Computed values

orthorhombic K$_{2}$SiN$_{2}$ (space group Ibam, no. 72) by r2SCAN+rVV10 -> formation energy from the elements -0.76 eV/atom
gray antimony (Sb), (0001) biaxial strain, ε = +1% by DFT-PBEsol -> calculated E$_{g}$ 0.00 eV; vs expt.: unstrained Sb (amorphous): band gap = 0.1 eV
orthorhombic BaGeSe$_{3}$ (space group Cmc2$_{1}$, no. 36) by r2SCAN+rVV10 -> formation energy from the elements -1.19 eV/atom
T2-MgAl$_{2}$C$_{2}$, (0001)-plane biaxial strain: +2.4%, cell clamped out of plane by DFT-PBE -> hole eff. mass (directional harmonic avg.) 0.625 mₑ, strain energy per atom 16.40 meV per atom, avg. in-plane stress (+ = tension) 8.719 GPa
B1 KF, external pressure of 6 GPa by WC -> volume per atom 16.5 Å³/atom; vs expt.: KF (Fm-3m) at ambient pressure: volume = 19.11 Å³/atom (diffraction)
FeRuP4 (space group P21/c) by DFT-r2SCAN -> ε(0) 30.5
monoclinic ordered CsTe$_{0.5}$S$_{1.5}$ (space group P2$_{1}$/c, no. 14) by DFT-HSE06 -> calculated smallest direct gap 3.35 eV
wurtzite CdS (space group P63mc) by MACE-MPA-0+D3(BJ) (machine-learned potential) -> formation energy from the elements -0.68 eV/atom; vs expt.: formation enthalpy = -161.92 kJ/mol (298 K)
CsRbSn2I6 (space group Fm-3m), temperature: 300 by PET-OMAD, anharmonic (SCPH), at 300 K, on a structure that the potential relaxed and DFT didn't -> volume at 300 K from SCPH with a machine-learned potential 47.07 Å³/atom
monoclinic Cu$_{3}$ZrF$_{13}$ (space group Cm, no. 8) by DFT-r2SCAN -> ρ 3.86 g/cm³, cohesive energy E$_{c}$ 3.97 eV/atom
Cd2ZnTe3 (space group C2) by r2SCAN+rVV10 with independent particles and r2SCAN+rVV10's gap -> ε$_{∞}$ (IPA) 7.92, polarization-dependent absorption edge shift 0.03 eV
Si: silicon with 4 C added, structure eb903f by PBEsol -> E$_{rel}$ (start = 0) 0.54 eV
Janus SnSSe (space group P3m1), +3% biaxial strain in the (0001) plane, other dimensions held by SevenNet-l3i5+D3(BJ) (machine-learned potential) -> lowest zone-center optical phonon frequency (negative if imaginary) 113.6 cm^-1
TlPaOBr4 (space group C2/m) by rev-vdW-DF2 -> formation energy from the elements -1.77 eV/atom
rhombohedral K$_{2}$ZrAs$_{2}$O$_{6}$ (space group R$\bar{3}$m, no. 166) by DFT-HSE06 -> magnetic moment per atom 0.00 Bohr magnetons per atom
tetragonal Hf$_{2}$Au (space group I4/mmm, no. 139) by DFT-PBEsol -> density of states within about 0.2 eV of the Fermi energy 0.360 states/eV per atom, average Fermi velocity 4.949 10⁵ m/s, direction-averaged Drude plasma frequency 3.745 eV, free-carrier plasma energy in the ab plane 3.844 eV, c-axis unscreened plasma energy 3.541 eV, orientation-averaged ρλ product 19.83 10⁻¹⁶ Ω m²